Within r2SCAN, lead(IV) oxide (PbO2) in Pnma is found to have a phonon entropy at 50 K of 7.5 J/(mol K), a phonon entropy at 100 K of 21.0 J/(mol K), a phonon entropy at 200 K of 48.0 J/(mol K), a phonon entropy at 298 K of 70.2 J/(mol K), a phonon entropy at 600 K of 117.0 J/(mol K) and a phonon entropy at 1000 K of 153.9 J/(mol K). As measured, PbO2 (P42/mnm) has a standard entropy of 68.6 J/(mol K) (298.15 K).

Within PBEsol, wurtzite boron arsenide (BAs) is found to have a direction-averaged CLTE at 300 K of 3.698 ×10⁻⁶ K⁻¹, a mean Gruneisen parameter ⟨γ⟩ (300 K) of 0.750, a constant-pressure heat capacity at 300 K of 34.36 J/(mol K) and an entropy at 298.15 K of 31.88 J/(mol K). In experiments on BAs (F-43m), the heat capacity is 34.98 J/(mol K) (300 K, handbook value) and the standard entropy is 31.5 J/(mol K) (298 K). In experiments on BAs (cubic, F-43m), the linear thermal expansion coefficient is 3.85 10⁻⁶/K (X-ray diffraction) and the Grüneisen parameter is 0.82.

ordered CGe0.5Si3.5 in Imm2 was studied in r2SCAN, where its lowest Γ-point phonon frequency excluding acoustic modes (imaginary reported as negative) equals 109.7 cm-1, its direction-averaged CLTE at 300 K equals 2.811 ×10⁻⁶ K⁻¹, its mean Gruneisen parameter ⟨γ⟩ (300 K) equals 0.522, its constant-pressure heat capacity at 300 K equals 93.80 J/(mol K) and its entropy at 298.15 K equals 87.85 J/(mol K).

CoAl4Ni2Cu in P4mm was studied in PBEsol+DMFT, where its Sommerfeld parameter γ equals 14.840 mJ/(mol K²).